Calculated properties

Crystal	Space group	Case	Method	Remark	Result	measured
MnThCN	#62	-	r2SCAN+rVV10	-	volume 13 Å³/atom	-
NiRhF7	C2/m	-	r2SCAN+U	-	volume 15 Å³/atom	-
Cu₂N₂ICl	#31	-	r²SCAN	the crystal is unstable	negative of the reaction energy for O₂ uptake 3.38 eV per molecule	-
zinc-blende BP	F-43m	-	DFT-LDA	-	hole effective mass mh* harmonically averaged over directions 0.281 m0	-
sodium yttrium telluride (NaYTe₂)	#227	-	GGA-PBE	-	ρ 4.78 g/cm³; signed distance to the hull of all other phases (positive above) -80 meV per atom; cohesive energy 3.86 eV/atom	-
manganese iron fluoride (MnFeF₅)	#15	transition: Curie	r2SCAN+U fit to orders	-	Weiss temperature θ from a fit to spin-configuration energies -446 K	-
zirconium copper silicide (Zr₃Cu₄Si₄)	#71	pH: 7	a Pourbaix diagram (r2SCAN, with tabulated energies of ions and oxides)	-	ΔG_pbx (pH 7, 0 V) 2.50 eV/atom; mole fraction of constituent elements other than O and H leached or evolved as gas at 0 V, pH 7 9 %; volume of oxygen-bearing solid decomposition products relative to the original volume at 0 V and pH 7 1.2	-
2H-silver aluminate	-	-	GGA-PBEsol	without LO-TO splitting	maximum zone-center phonon frequency (no LO-TO splitting) 782 cm⁻¹	AgAlO2 (3-layer polytype, R-3m): highest zone-centre phonon 711 cm⁻¹ (powder, Raman)
lanthanum scandium antimonide (LaScSb)	#139	-	r2SCAN+rVV10	-	volume 29 Å³/atom	-
Al2SnO4	Ama2	-	HSE	-	computed VBM–CBM gap 4.7 eV	-
ScCuIn	P-62m	-	r²SCAN	-	volume 18 Å³/atom	-
PbZr3Si4O16	P-4m2	-	r2SCAN+rVV10	without LO-TO splitting	maximum zone-center phonon frequency (no LO-TO splitting) 1050 cm⁻¹	-
rocksalt lanthanum antimonide	#225	under biaxial strain of -2% in the (001) plane	GGA-PBEsol	doubtful	300 K lattice-scattering resistivity in the basal plane 31.79 uOhm cm; c-axis ρe-ph at room temperature 37.36 uOhm cm; electron-phonon interaction constant lambda 0.086; electron mean free path (EMFP) at room temperature 27.93 nm	-
potassium (K)	#229	-	GGA-PBEsol	-	ρ 0.948 g/cm³	density 0.86 g/cm³ (bcc)
D019 ZrNi₃	-	-	GGA-PBEsol	-	density of states within about 0.2 eV of the Fermi energy 0.269 states/eV per atom	-
indium(I) chloride (InCl)	#63	-	DFT-LDA	-	effective mass of electrons 0.21 m0	-
AlBAs2	P-4m2	-1% biaxial strain in the (001) plane	GGA-PBEsol	-	volume 18 Å³/atom	-
NiTaTe2	Pmna	-	r²SCAN	-	formation energy per atom -0.4 eV/atom	-
manganese neptunium fluoride (MnNpF₆)	#225	-	r2SCAN+U	-	ρ 4.31 g/cm³	-
PbBi2Nb2S4	R-3m	-	r2SCAN+rVV10	-	formation energy per atom -0.9 eV/atom	-
potassium cobalt oxide (KCoO₂)	#194	-	r²SCAN	-	ρ 4.92 g/cm³; cohesive energy 4.23 eV/atom	KCoO2 (tetragonal, P4/nmm): density 3.65 g/cm³ (powder, directly measured, not X-ray density)
potassium silver vanadium sulfide (KAg₂VS₄)	#121	-	r²SCAN	-	ρ 3.84 g/cm³; cohesive energy 3.67 eV/atom	-
calcium bismuth telluride (Ca₄Bi₂Te)	#55	-	r2SCAN+rVV10	-	formation energy per atom -1.2 eV/atom	-
indium monotelluride (InTe)	#160	-	HSE	-	computed VBM–CBM gap 1.1 eV	InTe (I4/mcm): band gap 0.22 eV (polycrystal, optical absorption)